At the GGA-PBEsol level, Sn3Ca2O8 [C2/m] (-1% [010] uniaxial strain) shows a computed band gap of 2.64 eV.
At the HSE level, W2CdCaO8 [I-4] shows a computed band gap of 4.74 eV.
According to r²SCAN, Mo3TaW2 [P2/m] has a computed band gap of 0.00 eV.
At the HSE level, SnY3N2 [P6_3/mmc] shows a computed band gap of 0.00 eV.
According to r²SCAN, Zn4AgPt3La2 [P-4m2] has a computed band gap of 0.00 eV.
At the r²SCAN level, CuBSeS [Pna2_1] shows a computed band gap of 1.95 eV.
At the DD-r2SCANH with spin-orbit coupling level, orthorhombic HfSrO3 [Pnma] shows a computed band gap of 6.85 eV. Experimentally, HfSrO3 (Pnma) has a band gap of 6.1 eV (film, spectroscopic ellipsometry).
At the rVV10 level, CdK3B5O10 [P2_1/c] shows a computed band gap of 3.60 eV.
At the HSE level, In2SrSe2S2 [Fddd] shows a computed band gap of 2.83 eV.
According to HSE, ordered Mg0.75Zn0.25O [Pmmm] (under biaxial strain of -2.4% in the (001) plane) has a computed band gap of 5.05 eV.
At the HSE level, Zn3BaGeN4 [Cm] shows a computed band gap of 2.12 eV.
At the HSE level, Hg2Ag2Te3O12 [P2_1/c] shows a computed band gap of 1.60 eV.
At the HSE level, Hf2I3Br3 [P-62m] shows a computed band gap of 0.61 eV.
At the HSE level, a (101)-oriented AlZr4As surface [P4/mcc] (film 6.3 angstroms in thickness) shows a computed band gap of 0.00 eV.
At the LDA level, Ag4SnSb [P4/mmm] shows a computed band gap of 0.00 eV.
At the HSE level, NpMnBa3S6 [R-3c] shows a computed band gap of 1.67 eV.
At the HSEsol level, BaLa2O4 [Cmcm] shows a computed band gap of 3.88 eV.
At the LC-ωPBE level, ordered Pb3Cd2Se2Te0.5S2.5 [Pm] (-4.5% [100] uniaxial strain) (remark: doubtful: the step to a band edge, which was taken from another method's bands, may not hold here) shows a computed band gap of 4.65 eV.
According to HSE06+D3, Be4PoTe3 [I-42m] has a computed band gap of 2.18 eV.
According to HSE, In2Ba [Imma] (under biaxial strain of +0.75% in the (001) plane) has a computed band gap of 0.00 eV.
According to HSE, BaSrLuBiO6 [Pc] has a computed band gap of 3.62 eV.
At the r2SCAN+rVV10 level, C10H7ClN2O2 [P2_1] shows a computed band gap of 1.26 eV.
At the HSE level, CuY3O6 [P-1] shows a computed band gap of 2.34 eV.
According to GGA-PBEsol, Au2Ca5 [C2/c] (-3.6% [010] uniaxial strain) has a computed band gap of 0.00 eV.
According to HSE, diamond cubic Sn (under biaxial strain of -1% in the (111) plane) has a computed band gap of 0.00 eV. Measurements on unstrained Sn (Fd-3m) find a band gap of 0 eV (at an unstated temperature).
At the LDA level, ZnNiAs [P4/nmm] shows a computed band gap of 0.00 eV.
According to HSE, C12H8Br2CoN4 [Pnnm] has a computed band gap of 2.95 eV.
At the GGA-PBEsol level, NiHfC2 [P4/nmm] shows a computed band gap of 0.00 eV.
At the r²SCAN level, SrMgO2 [Pnma] shows a computed band gap of 4.38 eV.
At the HSE level, Sn2Sr3As4 [P2_1/c] shows a computed band gap of 1.22 eV.
According to HSE, V5Cs3O14 [P31m] has a computed band gap of 3.46 eV.
At the HSE level, BaPdPtSb2 [I4/mmm] shows a computed band gap of 0.00 eV.